First-principles data

[r2SCAN+U] RbPu2Cl5 in No. 140: absolute local spin moment on Pu including SOC = 5.29 Bohr magnetons, total spin magnetic moment with spin-orbit coupling = 11.74 μB per formula unit
[r2SCAN+rVV10] C7H7N3OS in P-1: S quadrupolar coupling constant CQ (absolute value) = 26.3 MHz, highest nuclear quadrupole resonance frequency of sulfur = 13.9 MHz
[r2SCAN+rVV10 shifted to the HSE06 gap] InOBr in Pmmn: na(589 nm) = 2.10, refractive index at 589 nm for light polarized along b = 1.91, refractive index along the c axis at 589 nm = 2.06
[PBEsol+SOC] VAu3 in No. 221: N(E) within ~0.2 eV of EF = 0.923 states/eV per atom, maximum local spin moment = 2.459 Bohr magnetons, magnitude of the largest atomic orbital magnetic moment = 0.051 Bohr magnetons
[HSE] BaCaAgF7 in No. 14: calculated energy band gap = 2.79 eV
[r²SCAN] Rb2BaPu3O12 in No. 166: electron density-of-states effective mass = 9.3 m_0, conduction band effective density of states Nc at room temperature = 7.1e+20 cm⁻³, CB1–CB2 separation within the CBM spin channel = 0.01 eV, mh = 14 m_0, hole DOS effective mass = 8.9 m_0, Nv at room temperature = 6.7e+20 cm⁻³
[HSE] Na2AuTeI6 in No. 1: maximum absolute local magnetic moment on Te (atomic-sphere integration) = 0.36 Bohr magnetons
[r²SCAN] LaCo2Ni3 in Pmma: shear modulus μ = 58.6 GPa, Young's modulus = 152 GPa, Poisson's ratio = 0.29, crystal density = 8.33 g/cm^3, bulk modulus = 120 GPa, A^U = 0.29
[r2SCAN+rVV10] P6222 NbGe2 (0001)/I-42d CuPN2 (100) interface: shortest film–substrate distance = 1.90 angstrom, interface dipole (ID) = -0.805 eV
[r2SCAN with spin–orbit coupling] Ba3Si4 in No. 136, holes (remark: The undoped crystal's own electrons and holes change the coefficient by 10 μV/K or more up to 10¹⁹ per cm³ at 300 K, up to 10²⁰ at 600 K and up to 10²¹ at 900 K, and the second set's often at heavier doping and lower temperature too. Those values, of which some even have their sign reversed, hang on the gap, and on giving electrons and holes the same relaxation time. r2SCAN usually makes a gap too narrow. HSE06 gives these bands a gap of 0.33 eV): highest power factor normalised by the relaxation time at room temperature = 10 ×10¹⁰ W/(m K² s), highest power factor normalised by the relaxation time at 600 K = 14 ×10¹⁰ W/(m K² s), highest power factor normalised by the relaxation time at 900 K = 8.5 ×10¹⁰ W/(m K² s)
[r²SCAN] Ti2V3Al3 in No. 47: compression modulus = 119 GPa
[r²SCAN] SrMg4O5 in No. 12, +4.5% biaxial (001) strain at constant perpendicular cell length: directionally averaged hole effective mass (harmonic mean) = 0.934 m_0, E_strained − E_unstrained = 39.22 meV per atom, avg. in-plane stress (+ = tension) = 11.41 GPa
[r2SCAN+rVV10] amorphous Sb32Ge6Se62 (remark: a learned potential made the glass): mass per unit volume = 5.004 g/cm^3, Young's modulus = 18.0 GPa, mean coordination = 2.52, mean bond length ⟨d⟩ = 2.585 angstrom, energy of formation ΔEf = -0.193 eV per atom
[r²SCAN] ScRh4Zn3 in R-3m: volume per atom = 14.0 Å3/atom
[HSE06 with spin–orbit coupling] Bi2CuScS5 in No. 36, electrons: maximum power factor divided by relaxation time at room temperature with a Seebeck coefficient magnitude of at least 100 μV/K = 8.1 ×10¹⁰ W/(m K² s)
[r2SCAN+U] SrCrF5 in No. 15: volume per atom = 15.7 Å3/atom
[r²SCAN] LaRu3Si2 in No. 191: Ru–Si nearest-neighbor distance = 2.37 angstrom, shortest La–La distance = 3.28 angstrom
[optB88-vdW] InGa2AlAs4 in I-4, neutral Ga-on-Al antisite, 32-atom cell, from the pure elements (remark: doubtful: it includes the strain energy of another functional's geometry): ΔEf = 0.50 eV
[r2SCAN+rVV10] C4H5ON2Br in No. 2: shear modulus μ = 5.5 GPa, Young's modulus = 14.5 GPa, Poisson's ratio = 0.31, crystal density = 2.12 g/cm^3, bulk modulus = 11.7 GPa, A^U = 5.1
[r²SCAN] Sc4MgRuGa2 in No. 166: Ru quadrupolar coupling constant CQ (absolute value) = 70.9 MHz, highest nuclear quadrupole resonance frequency of ruthenium = 21.3 MHz, principal component of the electric field gradient at the gallium site = 2.17 ×10²¹ V/m², Ga-site field-gradient asymmetry parameter = 0.00, Ga quadrupolar coupling constant CQ (absolute value) = 8.97 MHz, highest nuclear quadrupole resonance frequency of gallium = 4.49 MHz
[r2SCAN+rVV10] CaMg5Sb4 in No. 164, 300 K: lattice heat conductivity = 1.8 W/mK, lattice thermal conductivity κl in the absence of isotopic disorder = 1.8 W/mK, lattice thermal conductivity κL for 100 nm grains = 1.3 W/mK, phonon thermal diffusivity = 1.2 mm²/s, isochoric heat capacity Cv = 1.45 MJ/(m³ K), heat-capacity-weighted anharmonic linewidth (% of frequency) = 3.8
[r²SCAN] hexagonal close-packed nickel: volume per atom = 10.6 Å3/atom; vs measured: Ni (Fm-3m): volume 10.94 Å³/atom (diffraction)
[r2SCAN with HSE06 band edges] MgZn3S4 in No. 121, Li replacing Mg (Li_Mg): number of unpaired electrons per defect of charge +1 = 0.00, number of unpaired electrons per defect of charge 0 = 1, number of unpaired electrons per defect of charge -1 = 0.00
[r2SCAN+U+rVV10] C8H18N2O12Se2V2 in No. 2: average partial charge on nitrogen by Bader partitioning = -1.09 e, average partial charge on hydrogen by Bader partitioning = 0.14 e, average partial charge on vanadium by Bader partitioning = 2.15 e, average partial charge on carbon by Bader partitioning = 0.61 e, average partial charge on oxygen by Bader partitioning = -1.14 e, average partial charge on selenium by Bader partitioning = 2.09 e